Computed values

crystal, symmetry, system, experiment, theory, result
ZnGa2Te3S, P1, -, -, r2SCAN+rVV10, elastic constant (C44) 34.1 GPa; elastic constant (C55) 34.2 GPa; elastic constant (C66) 33.5 GPa; elastic constant (C14) 0.6 GPa; elastic constant (C15) -6.8 GPa; elastic constant (C16) 5.2 GPa
barium indium oxide, "P4/mmm, No. 123", -, "Ba2In2O5 (Ima2): optical gap 2.94 eV (at an unstated temperature, by diffuse reflectance spectroscopy, on a polycrystal)", DD-PBE0+SOC, calculated smallest direct gap 2.798 eV
C2 N4 Na1 Y1, "Pbcn, No. 60", -, -, r²SCAN, field gradient Vzz (Na) 0.43 ×10²¹ V/m²; field gradient's asymmetry (Na) 0.58; quadrupole coupling size (Na) 1.08 MHz; highest NQR line (Na) 0.568 MHz; field gradient Vzz (Y) 3.94 ×10²¹ V/m²; field gradient's asymmetry (Y) 0.35
O12 Pt1 Sc6, "R-3, No. 148", calculated at 600 K, -, r²SCAN, frequency below which heat is carried (50%) 76 cm-1; frequency below which heat is carried (90%) 326 cm-1
La2GaP, Cmcm, -, -, r2SCAN+rVV10, interband ε2 (3 eV) 9.0; interband ε2 (5 eV) 8.4
Ce4Rh4Si3, C2/c, -, -, HSE06, calculated band gap 0.00 eV
V6CrOs5, Immm, -, -, r²SCAN, bulk modulus 301 GPa
Mg1 Si2 Sr1, "Pnma, No. 62", -, -, r²SCAN, bulk modulus 57 GPa
Ag2 Au3 Ga2, "C2/m, No. 12", -, -, r²SCAN, colour CIELAB (L*) 89; colour CIELAB (a*) 0.00; colour CIELAB (b*) 4; colour CIELAB (C*) 4
I4 Rb1 Tl3, "Cmmm, No. 65", -, -, r2SCAN+rVV10, volume 43.6 Å³ per atom
Co6 Ge6 Sc1, "Imm2, No. 44", -, -, r²SCAN, volume 12.9 Å³ per atom
BaSr2Mn2Si4O14, C2, -, volume 12.65 Å³/atom (diffraction), r²SCAN, volume 12.8 Å³ per atom
Ag1 F5 Sc1, "Immm, No. 71", -, -, r²SCAN, formation energy -2.94 eV per atom
Co1 K3 O2, "Pnma, No. 62", -, -, r²SCAN, calculated band gap 1.56 eV
Ga2NpF6, P-3m1, -, -, r2SCAN+rVV10, energy above hull 288 meV/atom; cohesive energy 4.71 eV/atom; density 4.56 g/cm³
KAuBr2, R-3m, -, -, r2SCAN shifted to the HSE06 gap + SOC, refractive index at long wavelengths 1.66; electronic permittivity 2.74; refractive index at 589 nm 1.69; birefringence at long wavelengths 0.233; birefringence at 589 nm 0.254; Abbe number 30
CoNiP, F-43m, -, -, r²SCAN, interband ε2 (3 eV) 12; interband ε2 (5 eV) 7.2
Au3 Ga4 Sb1 Sr2, "C222, No. 21", -, -, PBEsol, density of states within about 0.4 eV of the Fermi level 0.381 states/eV per atom
Na1 S1 Se1 Ta1, "P6_3mc, No. 186", -, -, r²SCAN, hole mass (in the ab plane) 0.83 m_e; hole mass (along c) 0.47 m_e
Hf1 Te8 V1 Zr2, "C2/m, No. 12", -, -, rev-vdW-DF2, net magnetic moment 0.11 μB per atom
O8 Ti3 Zn2, "P4_332, No. 212", -, -, r2SCAN+U, formation energy -2.83 eV per atom
F1 H11 La4, "Cm, No. 8", -, -, PBEsol, volume 11.8 Å³ per atom
Br6 K2 V1, "C2/m, No. 12", "(110)-oriented surface, 11.7 Å slab", -, r2SCAN+SOC, surface electron affinity 5.67 eV
Li2SrNiH8, P-3m1, -, -, r2SCAN shifted to the HSE06 gap, calculated onset above band gap 1.68 eV; onset of direct absorption at 10 per μm 4.01 eV; direct absorption at 589 nm 0.00 per μm; efficiency of an ideal solar cell 0.5 μm thick by direct absorption 1.5 %